DFT results

Crystal & Symmetry & Theory & Refractive index anisotropy (Δn) & Refractive index & measured \\
\hline
GaMgBaNaS$_{4}$ & #82 & r²SCAN, of the electrons alone, at long wavelengths & 0.032 & 2.097 & - \\
Pb3O4 & Pbam & r²SCAN, of the electrons alone, at long wavelengths & 0.188 & 2.431 & Pb3O4 (P42/mbc): refractive index = 2.42 (at 589 nm); Pb3O4 (tetragonal, P42/mbc): size of the birefringence = 0.01 (at 589 nm) \\
TiBa$_{3}$O$_{5}$ & #38 & r²SCAN, of the electrons alone, at long wavelengths & 0.024 & 2.113 & - \\
magnesium tantalate & #60 & HSE06, of the electrons alone, at long wavelengths & 0.144 & 1.992 & MgTa2O6 (P42/mnm): refractive index = 2.07 (in the basal plane, direct focusing in a polarizing microscope) \\
GaCsS$_{2}$-mC16 & - & r²SCAN, of the electrons alone, at long wavelengths & 0.227 & 1.879 & - \\
Be$_{3}$SrO$_{4}$ & #190 & r²SCAN, of the electrons alone, at long wavelengths & 0.015 & 1.726 & - \\
Ti3GeO8 & Cmmm & r²SCANh, of the electrons alone, at long wavelengths & 0.205 & 2.393 & - \\
stannite CdCu$_{2}$SiTe$_{4}$ & #121 & HSE06, of the electrons alone, at long wavelengths & 0.051 & 3.000 & - \\
Cu2MnTi2O8 & Pmn21 & HSE06, on the structure from r²SCAN+U, of the electrons alone, at long wavelengths & 0.342 & 2.334 & - \\
BiMg2VO6 & Pnma & r²SCAN, of the electrons alone, at long wavelengths & 0.147 & 1.942 & - \\
Al$_{2}$InSb$_{3}$ & #9 & r²SCANh, of the electrons alone, at long wavelengths & 0.019 & 3.272 & - \\
brannerite-type CuV2O6 & C2/m & HSE06, on the structure from r²SCAN+U, of the electrons alone, at long wavelengths & 0.191 & 2.272 & - \\